DFT results

* 1T-vanadium diselenide: r2SCAN + spin-orbit coupling orbital magnetic moment of vanadium with spins along c -0.027 Bohr magnetons, V orbital moment for magnetization along the a axis -0.022 Bohr magnetons
* ZrTa$_{2}$N (space group P4/nmm): r²SCAN magnetic moment per atom 0.00 μB per atom
* La3AlCrS7 (space group P21), at 300 K: r²SCAN intragrain lattice thermal conductivity along a for a grain size of 100 nm 0.69 W/m-K, single-grain lattice thermal conductivity κ$_{l}$ (b axis, 100 nm grain) 0.95 W/m-K, lattice thermal conductivity along the c axis within a single 100 nm grain 0.72 W/m-K
* KYb(BH$_{4}$)$_{4}$ (space group C2/c): HSE calculated E$_{g}$^dir 4.36 eV
* Cu$_{4}$TiTe$_{4}$ (space group I$\bar{4}$2m), hole-type charge carriers: HSE06 + spin-orbit coupling thermopower at 600 K for a doping level of 1e+18 cm⁻³ 634 μV K⁻¹, thermopower at 600 K for a doping level of 1e+19 cm⁻³ 437 μV K⁻¹, thermopower at 600 K for a doping level of 1e+20 cm⁻³ 255 μV K⁻¹, thermopower at 600 K for a doping level of 1e+21 cm⁻³ 128 μV K⁻¹
* BaDyCuTe$_{3}$ (space group Cmcm): r2SCAN+rVV10 shifted to the HSE06 gap (remark: 4f levels left out) calculated E$_{onset}$ − E$_{g}$ 0.76 eV, optical absorption edge at 10 μm⁻¹ (direct transitions only) 2.92 eV, α$_{direct}$ at λ = 589 nm 2.9 per μm, ideal solar cell efficiency η (thickness L = 0.5 μm, direct absorption) 15.7 %
* RaPb$_{2}$Br$_{6}$ (space group P$\bar{3}$1m): r2SCAN+rVV10 EFG tensor eigenvalue V$_{zz}$ for Ra 4.39 ×10²¹ V/m², (V$_{xx}$ − V$_{yy}$)/V$_{zz}$ at the Ra site 0.00, EFG tensor eigenvalue V$_{zz}$ for Pb 0.83 ×10²¹ V/m², (V$_{xx}$ − V$_{yy}$)/V$_{zz}$ at the Pb site 0.00, EFG tensor eigenvalue V$_{zz}$ for Br -12.2 ×10²¹ V/m², (V$_{xx}$ − V$_{yy}$)/V$_{zz}$ at the Br site 0.16
* La2Rh3ZnGe4 (space group P-4m2): r²SCAN EFG tensor eigenvalue V$_{zz}$ for La 5.25 ×10²¹ V/m², (V$_{xx}$ − V$_{yy}$)/V$_{zz}$ at the La site 0.76, absolute value of eQV_zz/h at the lanthanum nucleus 26.1 MHz, highest pure quadrupole resonance frequency of lanthanum 5.26 MHz, EFG tensor eigenvalue V$_{zz}$ for Zn -0.77 ×10²¹ V/m², (V$_{xx}$ − V$_{yy}$)/V$_{zz}$ at the Zn site 0.00
* vertical ScOBr/arsenene heterostructure of monolayers: HSE06 with r2SCAN's spin-orbit shift calculated energy gap of arsenene 2.12 eV, calculated energy gap of ScOBr 4.83 eV
* NbV2Sn (space group Ama2): r²SCAN net magnetization 0.18 T, spin polarization at E$_{F}$ -28 %
* Cd$_{4}$P$_{2}$I$_{3}$ (space group Pbca): revTPSS atomic volume 29.1 Å^3/atom [measured: volume = 28.83 Å³/atom (diffraction)]
* La$_{5}$Ir$_{3}$Al$_{2}$ (space group I2$_{1}$3): r²SCAN average QTAIM charge of La 1.22 e, average QTAIM charge of Ir -2.66 e, average QTAIM charge of Al 0.94 e
* Sr$_{3}$CaRhO$_{6}$ (space group R$\bar{3}$c): r²SCAN (remark: without LO-TO splitting) maximum zone-center phonon frequency (no LO-TO splitting) 587 cm⁻¹
* TaIrCu (space group Imm2): HSE calculated band gap 0.00 eV
* LiCeO$_{2}$ (space group P2$_{1}$/c), 300 K: r2SCAN+U median phonon mean free path for heat conduction 22 nm, thermal-conductivity-weighted median phonon group velocity 3.0 km/s, median relaxation time of heat-carrying phonons 6.9 ps
* TaW (space group P4/nmm): r²SCAN ΔH$_{f}$ -0.08 eV atom⁻¹